r2SCAN+rVV10 predicts that B18H16S2 (P2_1/c, no. 14) has an E_form of -0.1 eV atom⁻¹.
r2SCAN meta-GGA gives Zr2Ni3PdIn2 (P-4m2, no. 115) a G-modulus of 50.1 GPa, a Young's modulus of elasticity of 135 GPa, a transverse contraction ratio of 0.35, a ρ of 8.98 g/cm3, a bulk modulus of 153 GPa and an AU of 0.55.
a hydrogen-like model (on r2SCAN+rVV10's band mass) gives the Li interstitial (Li_{i}) in MgBeTe2 (I-42d, no. 122) (remark: a hydrogen-like estimate) a donor level below the CBM of 0.08 eV and a distance of the deepest charge transition level from the closer band edge of 0.08 eV.
r2SCAN+rVV10 gives GeWO5 (P-1) a ρ of 7.51 g/cm3, a signed distance to the hull of all other phases (positive above) of 40 meV atom⁻¹ and a cohesive energy of 5.92 eV atom⁻¹.
r2SCAN meta-GGA predicts that MgNi6Al5 (Immm, no. 71) (remark: metallic, and in good metals electrons carry most of the heat) has a B/G of 2.12, a longitudinal wave velocity of 6.65 km/s, a vt of 3.58 km/s, a Debye-averaged speed of sound of 4.00 km/s, a Debye temperature θD of 520 K and a κL,min of 1.5 W/m-K.
r2SCAN meta-GGA gives the (118) surface plane of FeNi2 (I4_1/amd, no. 141) a surface energy per unit area of 2.4 J m⁻².
r2SCAN meta-GGA gives Mg5PdAg6 (Immm) a Pd 4d electron count per atom (filled states) of 9.6, an EF-referenced center of mass of the occupied Pd 4d partial DOS of -2.52 eV, an Ag 4d electron count per atom (filled states) of 9.9 and an EF-referenced center of mass of the occupied Ag 4d partial DOS of -5.30 eV.
r2SCAN+rVV10 predicts that MgIn2Te4 (I-4, no. 82) has a specific heat cv at 298 K of 0.220 kJ/(kg K).
r2SCAN meta-GGA predicts that Sr 3d in SrRhGe3 (I4mm, no. 107) (reference: strontium, in space group 225) has a binding energy with respect to EF of 132.82 eV, a core-level shift (CLS) of -1.38 eV, an initial-state core-level shift of -1.72 eV and a screening contribution to the core-level shift of 0.34 eV.
HSE06 hybrid DFT gives InGa3Al2P6 (Cm, no. 8) a wavenumber of the lowest-lying optical phonon at the Brillouin zone centre (negative if imaginary) of 63.32 1/cm.
r2SCAN meta-GGA gives ordered Cu3Ga0.5Al0.5 (Pmm2, no. 25) a second-order elastic constant C44 of 38.6 GPa, a second-order elastic constant C55 of 54.1 GPa and a second-order elastic constant C66 of 54.4 GPa.
DFT (PBEsol) predicts that LiCu3O2 (P2) has a conduction-band effective mass of 0.89 m₀.
r2SCAN meta-GGA predicts that ScRh2PdB (P4/mmm, no. 123) has a Sc 3d electron count per atom (filled states) of 1.6, an EF-referenced center of mass of the occupied Sc 3d partial DOS of -2.86 eV, a Rh 4d electron count per atom (filled states) of 8.4, an EF-referenced center of mass of the occupied Rh 4d partial DOS of -2.88 eV, a Pd 4d electron count per atom (filled states) of 9.2 and an EF-referenced center of mass of the occupied Pd 4d partial DOS of -4.03 eV.
r2SCAN+rVV10 gives Na4Ca2SnAs4 (Cc, no. 9) a barycentre of the filled part of the As 4p band referenced to the valence band edge Ev of -1.57 eV.
r2SCAN meta-GGA gives Ti2B2N (R-3m, no. 166) (spin-orbit: if heavy) a minimum over directions of the phonon-limited resistivity ρ at room temperature (r2SCAN, with SOC correction if any) of 13.12 micro-ohm cm, a ρ_max/ρ_min over directions (r2SCAN, SOC-corrected where applicable) of 1.53, a Ziman resistivity ρe-ph at T = 77 K (r²SCAN plus SOC correction, if any) of 0.87 micro-ohm cm, a r2SCAN phonon-limited temperature coefficient of resistivity α at room temperature with any correction for spin-orbit coupling of 0.474 % per K, a τ_Drude (300 K, r2SCAN, SOC-corrected where applicable) of 8.6 fs and a Drude plasma energy at the r2SCAN level, with any correction for the spin-orbit interaction of 5.76 eV.
r2SCAN meta-GGA gives Ni5SnB (P4/mmm, no. 123) an E_form of -0.1 eV atom⁻¹.
DFT-LDA predicts that ordered Hf0.5Zr0.5As0.5P0.5 (P-6m2, no. 187) has an E_form of -1.4 eV atom⁻¹.
r2SCAN meta-GGA gives TaMoGa (I4mm, no. 107) an electronic DOS at the Fermi energy of 0.32 per eV per atom.
r2SCAN meta-GGA gives Pt2In3 (P3m1, no. 156) an E_form of -0.6 eV atom⁻¹.
DFT (PBEsol) gives half-Heusler TiCoSb (+2.4% (001) biaxial strain) a wavenumber of the lowest-lying optical phonon at the Brillouin zone centre (negative if imaginary) of 213.4 1/cm, a mean κ_lat (T = 300 K) of 19.50 W/m-K, a κL (⊥ c, 300 K) of 18.55 W/m-K, a c-axis phonon thermal conductivity κph at room temperature of 21.39 W/m-K and an average κL at room temperature (isotopically pure) of 20.02 W/m-K. As measured, unstrained TiCoSb (F-43m) has a thermal conductivity of 25 W/(m K) (300 K) and a thermal conductivity of 19 W/(m K) (polycrystal, 295 K). As measured, unstrained TiCoSb (half-Heusler, F-43m) has a thermal conductivity of 8.07 W/(m K) (300 K, lattice part, electronic part subtracted by Wiedemann-Franz law).
r2SCAN meta-GGA predicts that IrPdCuGa (F-43m, no. 216) has a Ga 4s electron count per atom (filled states) of 1.2, an EF-referenced center of mass of the occupied Ga 4s partial DOS of -7.39 eV, a Ga 4p electron count per atom (filled states) of 2.3 and an EF-referenced center of mass of the occupied Ga 4p partial DOS of -4.25 eV.
r2SCAN meta-GGA predicts that Ti2Ga3 (P4/m, no. 83) (remark: without LO-TO splitting) has a highest-frequency Γ mode without LO–TO splitting of 284 1/cm.
r2SCAN meta-GGA predicts that SrPmAgS3 (P21/m) has a hole effective mass along b of 0.46 m₀, a hole effective mass at 7 degrees from the direction perpendicular to the bc plane of 8.5 m₀ and an effective hole mass along a direction tilted 7° from the c axis of 29 m₀.
r2SCAN+U predicts that CoTeO3 (Pnma, no. 62) (temp. 300 K) has a percentage ratio of third-order to harmonic forces under classical thermal sampling of 15, a 4ph percentage of the scattering rate of heat-carrying modes of 7 and a coherences' conductivity κC as a percentage of total lattice thermal conductivity of 12.
HISS+SOC predicts that the (11-20) surface plane of RbLi2SbBr6 (R-3, no. 148) (film 10.3 angstroms in thickness) (remark: doubtful: it includes the strain energy of another functional's geometry) has a surface energy per unit area of 0.1 J m⁻².
HSE06 hybrid DFT predicts that RbAgScBr5 (C2/c) has a calculated band gap of 3.5 eV.
PET-OMat-S (machine-learned potential) predicts that a neutral Pd-on-Ni antisite in a sheet of TaPdNiTe3 (36-atom cell, from the pure elements) has a formation energy of 0.1 eV.
r2SCAN+rVV10 gives C8H12FeN2O4S (Pmc2_1, no. 26) a B/G of 3.40, a longitudinal wave velocity of 5.23 km/s, a vt of 2.40 km/s, a Debye-averaged speed of sound of 2.71 km/s, a Debye temperature θD of 388 K and a κL,min of 1.3 W/m-K.
HSE06 hybrid DFT predicts that Cs2Fe2HfO3(PO4)2 (P321, no. 150) has an E_form of -2.4 eV atom⁻¹.
r2SCAN meta-GGA predicts that Nb2W5Mo5 (C2/m) (remark: metallic, and in good metals electrons carry most of the heat) has a B/G of 2.15, a longitudinal wave velocity of 5.73 km/s, a vt of 3.07 km/s, a Debye-averaged speed of sound of 3.43 km/s, a Debye temperature θD of 405 K and a κL,min of 1.0 W/m-K.
r2SCAN meta-GGA predicts that Ni2RuPtAl4 (R-3m, no. 166) has a bandgap calculated with spin–orbit coupling (SOC) of 0.00 eV.
r2SCAN meta-GGA predicts that Pd7InSb2As2 (I4/mmm, no. 139) has an unscreened free-electron (Drude) plasma energy of 4.53 eV, a minimum Drude plasma frequency over polarization directions of 2.21 eV, a lowest plasmon frequency of 14.49 eV, a Q_LSP (−ε′/ε″) at 633 nm of 0.61, a total solar absorptance of an opaque surface of 32 % and a luminous transmittance T_lum for a 10 nm thin film of 23 %.